We ran HSE06@PBE on K2PtC2 [P-3m1, trigonal] and found that its calculated direct gap Eg,dir is 1.669 eV.
When AsBrCl4 [F-43m, cubic] is calculated with rev-vdW-DF2, the ρ_calc is 2.10 g/cc and the DOS at the Fermi level is 2.346 per eV per atom.
We ran VASP (PBEsol) on the TiRu (B2) system at a degree of Ru richness of 1 and found that its average surface energy is 2.92 J/m², its work function spread is 393 meV and its average surface stress σs is 2.63 N/m.
We ran r2SCAN meta-GGA on W2CoNiSi2 [Amm2, orthorhombic] and found that its ρ_calc is 12.44 g/cc, its E_coh per atom is 6.17 eV per atom and its DOS at the Fermi level is 0.46 per eV per atom.
We ran r2SCAN meta-GGA on Mn4NiRh2Pd [P4/mmm, tetragonal] and found that its ΔE vs. competing phases is 19 meV/atom and its DOS at the Fermi level is 0.36 per eV per atom.
We ran r2SCAN meta-GGA on the (10-10) TiW2Os3N2 surface [P-3m1, trigonal] and found that its surface energy γ is 2.83 J/m².
We ran GGA-PBEsol on KYS2 [R-3m] (at 4 GPa) and found that its Hill-averaged shear modulus GH is 36.10 GPa, its VRH Young's modulus is 91.36 GPa, its elastic stiffness c11 is 119.3 GPa, its elastic stiffness c12 is 36.82 GPa and its elastic stiffness c13 is 43.55 GPa.
We ran r2SCAN+rVV10 on BaAg2P4 [Fddd, orthorhombic] and found that its ρ_calc is 5.03 g/cc, its ΔE vs. competing phases is 138 meV/atom and its E_coh per atom is 3.61 eV per atom.
We ran DFT-LDA on a sheet of SnSe and found that its lowest ω_opt(Γ) (< 0 if imaginary) is 32.19 cm-1.
When NpZn2 [P6/mmm, hexagonal] is calculated with GGA-PBE, the E_form is -0.04 eV per atom.
When ErGa2 [Imma, orthorhombic] is calculated with a learned potential, at 300 K with vibrations, on a structure that the potential relaxed and DFT didn't, the mean atomic volume at T = 300 K from a machine-learned force field with lattice vibrations is 19.76 Å³/atom. Experimentally, ErGa2 (P6/mmm) has a volume of 20.26 Å³/atom (diffraction).
When MnVO4 [Pc, monoclinic] is calculated with r2SCAN+U, the E_form is -2.17 eV per atom.
We ran r2SCANh on CdHg2Zn2Te5 [Imm2] (+2.25% uniaxial strain along [100]) and found that its calculated direct gap Eg,dir is 1.015 eV.
We ran r2SCAN+rVV10 on LiSrPo3 [Cmcm] and found that its volume per atom is 32.7 Å³/atom.
We ran r2SCAN meta-GGA on W7Al [P4/mmm, tetragonal] and found that its ρ_calc is 17.31 g/cc, its E_coh per atom is 7.36 eV per atom and its DOS at the Fermi level is 0.528 per eV per atom.
We ran r2SCAN meta-GGA on SrAuSi3 [I4mm, tetragonal] and found that its ρ_calc is 6.32 g/cc and its DOS at the Fermi level is 0.23 per eV per atom.